Simulation summary

formula & symmetry & system & theory & remark & result & experiment \\
\hline
RbF (100) (Fm-3m) grown on Al$_2$O$_3$ (100) (C2/m) & - & - & r²SCAN+rVV10 with HSE06 band edges & - & valence band lineup (RbF measured from Al$_2$O$_3$) -2.26 eV; conduction band lineup (RbF measured from Al$_2$O$_3$) -1.16 eV & - \\
OsRb$_2$O$_2$Cl$_4$ & I4/mmm, #139 & 189Os Mössbauer parameters & r²SCAN+rVV10 & - & Os Mössbauer isomer shift with respect to the ¹⁸⁹Ir source -0.49 mm/s & - \\
β-TaLi$_3$O$_4$(001) slab & - & terminated by TaLi3O4 over TaLi3O4 & r²SCAN & - & outward shift δz of outer Ta atoms with respect to mid-slab -0.04 angstrom & - \\
SnCoBi$_2$O$_6$ & P2$_1$/c, #14 & - & r²SCAN+U & - & formation energy per atom -1.49 eV/atom & - \\
SrNiOS & P4/nmm & - & r²SCAN & - & m$_e$* 1.60 m_e & - \\
2D heterostructure GaS/Mo$_x$W$_{1-x}$Se$_2$ (x = 0.75) & - & - & HSE06 with r²SCAN's spin-orbit shift & - & computed band gap E$_g$ of Mo$_{0.75}$W$_{0.25}$Se$_2$ 1.78 eV; computed band gap E$_g$ of GaS 3.30 eV & - \\
L12 AlNi$_3$ & - & +2% [001] uniaxial strain, lateral dimensions fixed & HSE & - & DOS near E$_F$ (about ±0.2 eV) 0.228 states/eV per atom; spin polarization near E$_F$ 20.86 %; maximum spin magnetic moment on a single atom 0.536 μ_B; E$_{strained}$ − E$_{unstrained}$ 3.201 meV atom⁻¹; uniaxial stress (+ tensile, − compressive) 4.588 GPa & unstrained AlNi3 (cubic Cu3Au type (L1_2), Pm-3m): ordered moment 0.075 μB (for Ni, magnetisation) \\
Sn$_3$GaIr$_4$Y$_2$ & P-4m2, #115 & - & r²SCAN & - & distance between the nearest iridium and tin atoms 2.55 angstrom; distance between the nearest iridium and gallium atoms 2.59 angstrom; distance between the nearest yttrium and tin atoms 3.30 angstrom & - \\
InSiTe3 & C2/m & sheet, 1 layer & rVV10 & - & energy of cleavage 0.34 J/m^2 & - \\
δ-Mn$_2$GeO$_4$ & - & - & r²SCAN+U & - & m$_e$* 0.33 m_e & - \\
V2MoB2 & P4/mbm & - & r²SCAN & - & electronic density of states at the Fermi level N(E$_F$) 0.36 per eV per atom & - \\
Ga$_6$NiSr & P4/mmm, #123 & - & r²SCAN & - & Ni quadrupolar coupling constant C$_Q$ (absolute value) 5.65 MHz; highest Ni NQR frequency 2.82 MHz & - \\
Bi$_2$NiCu$_3$Au$_2$ & Amm2, #38 & - & MACE-MPA-0 (machine-learned potential) & - & cell volume per atom 18.2 Å³/atom & - \\
CO$_2$ & Pa-3, #205 & at a pressure of 1 GPa & rev-vdW-DF2 & doubtful & hole effective mass (harmonic mean over directions) 4.010 m_e & - \\
NbPS & Immm, #71 & - & derived from the RPA on formation and cohesion (on r²SCAN's orbitals) & - & negative of the RPA specific enthalpy of formation 1.740 kJ/g & - \\
Al$_2$Mn$_6$MoTi$_3$(10-10) slab & P3m1, #156 & - & r²SCAN & - & surface energy γ 2.14 J/m^2 & - \\
ordered Sn$_{0.1}$Si$_{0.4}$Ge$_{0.5}$ & Imm2, #44 & - & GGA-PBEsol & - & cell volume per atom 22.5 Å³/atom & - \\
GdTlS$_2$ & R-3m, #166 & T = 300 K & r²SCAN+rVV10 & - & third- to second-order force ratio F$_3$/F$_2$ in percent at classical thermal displacements 20; percent 4-phonon contribution to τ⁻¹ of heat-carrying phonons 19; percentage contribution of tunneling to thermal conductivity 4 & - \\
Al$_8$Ag$_4$CaSi(103) slab & P4mm, #99 & - & r²SCAN & - & surface energy γ 1.04 J/m^2 & - \\
Ir$_5$Mo$_4$Nb & P4/mmm, #123 & - & r²SCAN & - & reflectivity at 450 nm 62 %; reflectivity at 550 nm 62 %; reflectivity at 633 nm 61 %; reflectivity at 650 nm 61 % & - \\
InCu$_2$Ba$_2$ & Cmmm, #65 & - & r²SCAN & - & ε′(633 nm) -4.1; imaginary part of the dielectric function at 633 nm 12 & - \\
ordered Hg$_{0.5}$Cd$_{0.5}$Se & Pmn2$_1$, #31 & - & r²SCAN+rVV10 & - & average Bader volume of Hg 27.2 Å^3; average Bader volume of Cd 22.2 Å^3; average Bader volume of Se 32.7 Å^3 & - \\
Mo(Se$_{1-x}$Te$_x$)$_2$ (x = 0.8835) & P6$_3$/mmc, #194 & configurationally random alloy & HSE & - & computed E$_g$^SOC 1.22 eV; computed minimum direct band gap 1.44 eV; computed band gap bowing parameter 0.01 eV & - \\
Hf4Ru3Ir & I4/mmm & - & r²SCAN & - & N(E$_F$) with SOC 0.42 per eV per atom; E$_{coh}$ (SOC) 6.99 eV/atom & - \\
PdPtFe$_2$ & P4/mmm, #123 & +2.4% (001) biaxial strain & PBEsol+DMFT & - & max. long-lived d moment (PM state) 2.806 μ_B; largest instantaneous d-electron local moment 2.954 μ_B & - \\
Sc$_3$Cu$_2$CsTe$_6$ & C2/m, #12 & - & r²SCAN + SOC & The undoped crystal's own electrons and holes change the coefficient by 10 μV/K or more up to 10¹⁹ per cm³ at 300 K, up to 10¹⁹ at 600 K and up to 10²⁰ at 900 K, and the second set's often at heavier doping and lower temperature too. Those values hang on the gap, and on giving electrons and holes the same relaxation time. r2SCAN usually makes a gap too narrow. HSE06 gives these bands a gap of 0.47 eV & undoped Seebeck coefficient along the best-conducting direction at 300 K 155 uV/K; undoped Seebeck coefficient along the best-conducting direction at 600 K 102 uV/K; undoped Seebeck coefficient along the best-conducting direction at 900 K 73 uV/K; intrinsic S at T = 300 K along the principal axis with the second-largest σ -98 uV/K; intrinsic S at T = 600 K along the principal axis with the second-largest σ -108 uV/K; intrinsic S at T = 900 K along the principal axis with the second-largest σ -107 uV/K & - \\
CuLuO$_3$ & Pnma, #62 & - & r²SCAN & without LO-TO splitting & ω$_{max}$(Γ) 649 cm^-1 & - \\
Sr4InSnN2 & Amm2 & - & r²SCAN+rVV10 & - & V$_{zz}$(In) 8.34 ×10²¹ V/m²; asymmetry parameter of the electric field gradient at In 0.01; In quadrupolar coupling constant C$_Q$ (absolute value) 156 MHz; highest In NQR frequency 26.0 MHz; V$_{zz}$(Sn) 17.2 ×10²¹ V/m²; asymmetry parameter of the electric field gradient at Sn 0.17 & - \\
non-crystalline Ge$_{34}$Te$_{66}$ (at.%) & - & - & r²SCAN+rVV10 & a learned potential made the glass & harmonic specific heat at 500 K 0.227 J/(g K); harmonic specific heat at 600 K 0.227 J/(g K) & - \\
K$_3$CmV$_2$O$_8$ & P2$_1$/m, #11 & - & r²SCAN & - & cell volume per atom 15.7 Å³/atom & - \\
CrSr$_2$O$_4$ & Pnma, #62 & - & r²SCAN+U & - & m$_e$* 1.20 m_e & - \\
FeBa$_2$O$_4$ & Pnma, #62 & - & r²SCAN+U & - & magnetization M 0.00 μ_B/atom & - \\